Computed values

Within r²SCAN+rVV10, Sb2S3 (space group P2_1/m) is found to have an enthalpy of formation of -0.3 eV atom⁻¹. In experiments on Sb2S3 (amorphous), the formation enthalpy is -147.3 kJ/mol (298 K, orange).

Ir2B (space group P6_3/mmc) was studied in DFT-r2SCAN, where its width of the spectral range with hyperbolic behavior equals 0.00 eV, its CIE 1976 a,b chroma equals 5, its CIELAB lightness equals 82, its colour coordinate a* equals -4, its CIE 1976 colour parameter b* equals 3 and its lowest plasma energy ħω_p over all polarisations equals 6.19 eV.

NaTaO2 (space group P63/mmc) was studied in DFT-r2SCAN, where its bulk elastic modulus equals 172 GPa.

TaAgS3 (space group Pmn2_1) was studied in DFT-HSE06, where its theoretical Eg^dir equals 0.59 eV.

V4Cs2O11 (space group C2) was studied in r²SCAN+rVV10, where its density ρ equals 4.23 g/cm³, its decomposition energy ΔEd (compound minus competing phases) equals 81 meV per atom and its cohesive energy Ec equals 5.60 eV atom⁻¹.

Bi2O2Se (space group I4/mmm) was studied in r²SCAN+rVV10, where its atomic volume equals 18 Å3/atom. Experimentally, it has a volume of 18.49 Å³/atom (diffraction).

PtTe (space group R-3m) was studied in r²SCAN+rVV10, where its density ρ equals 11.69 g/cm³, its decomposition energy ΔEd (compound minus competing phases) equals -8 meV per atom, its cohesive energy Ec equals 4.68 eV atom⁻¹ and its Fermi-level density of states equals 0.44 per eV per atom.

Within DFT-r2SCAN, CdCu2GeS4 (space group Cmc2_1) is found to have an enthalpy of formation of -0.5 eV atom⁻¹.

Within PBEsol, quasi-harmonic to first order, Ni4ScH4 (space group I4/m) is found to have a PBEsol coefficient of linear thermal expansion (CLTE) at 300 K, averaged over the three axes of 14.8 ×10⁻⁶ K⁻¹, a mean linear CTE (300–1000 K, PBEsol) of 18.5 ×10⁻⁶ K⁻¹ and a Grüneisen γ (PBEsol, 300 K) of 1.99.

An atomically thin sheet of CdCl2 (2L, parallel, top-layer Cl over bottom-layer Cd) was studied in rev-vdW-DF2, where its interlayer binding energy of the bilayer equals 0.183 J m⁻².

Within a learned potential, at 300 K with vibrations, on a structure that the potential relaxed and DFT didn't, Ag3CuMg5Dy (space group P4mm) is found to have a V(300 K) from an ML potential including phonons of 19.63 Å3/atom.

ordered TaAs0.25P0.75 (space group C2) was studied in DFT-PBEsol, where its enthalpy of formation equals -0.9 eV atom⁻¹.

VWN (space group R3m) was studied in SevenNet-l3i5 (machine-learned potential), where its lowest q = 0 optical phonon frequency ν_opt (minus sign if imaginary) equals 110.3 1/cm.

Within DFT-PBE, Pd2MgY2 (space group P4/mbm) is found to have an atomic volume of 23 Å3/atom.

AuLaAs2 (space group Pnma) was studied in DFT-HSE06, where its theoretical energy gap equals 0.0 eV.

antifluorite Mg2Sn (space group Fm-3m) was studied in PBE+SOC (remark: doubtful), where its density of states N(E) averaged over approximately EF ± 0.2 eV equals 0.090 states/eV per atom.

Within MACE-MPA-0 (machine-learned potential), CaSi2Ge2 (space group P-3m1) is found to have a lowest q = 0 optical phonon frequency ν_opt (minus sign if imaginary) of 49.31 1/cm.

Within DFT-r2SCAN, InP: InP with 1 Mg, 1 P and 1 Zn added, and 2 In removed, in charge state −1, structure 915a52 is found to have a net change in energy since the start of -2.40 eV.

AgCa2LiAs2 (space group Pmc2_1) was studied in DFT-r2SCAN, where its atomic volume equals 21 Å3/atom.

WZnO4 (space group Fd-3m) was studied in DFT-HSE06, where its enthalpy of formation equals -1.9 eV atom⁻¹. When WZnO4 (monoclinic, P2/c) is measured, the formation enthalpy is -1230.9 kJ/mol (298 K).

Within PBEsol+DMFT at 600 K, orthorhombic CoLa2O4 (double counting: following, kelvin: 600) is found to have a minimum of the magnetic-ion character at the VBM and at the CBM (DMFT, 0 if gapless or if the gap is set by a wide band) of 9 % and a mean persistent Co moment (DMFT) of 2.8 Bohr magnetons.

HfUTe3 (space group Cmcm) was studied in DFT-PBE, where its density ρ equals 9.03 g/cm³, its decomposition energy ΔEd (compound minus competing phases) equals 95 meV per atom, its cohesive energy Ec equals 4.60 eV atom⁻¹ and its Fermi-level density of states equals 1.21 per eV per atom.

Within r²SCAN+U, MnMo2O4 (space group R-3m) is found to have an enthalpy of formation of -2.0 eV atom⁻¹.

Within DFT-PBE, VBaRbSe4 (space group P2_1/m) is found to have a density ρ of 4.11 g/cm³, a decomposition energy ΔEd (compound minus competing phases) of -74 meV per atom and a cohesive energy Ec of 3.92 eV atom⁻¹.